When unstrained Sr2CuO2Cl2 (I4/mmm) is measured, the volume is 17.63 Å³/atom (diffraction). At the DFT-PBEsol level, Sr2CuO2Cl2 [I4/mmm] (+2% uniaxial strain along [110]) shows a mean atomic volume of 17.4 Å³ per atom. According to DFT-r2SCAN, Y3CoNi8 [R-3m] has a Js of 0.19 T and a spin polarization P at the Fermi energy of -46 %.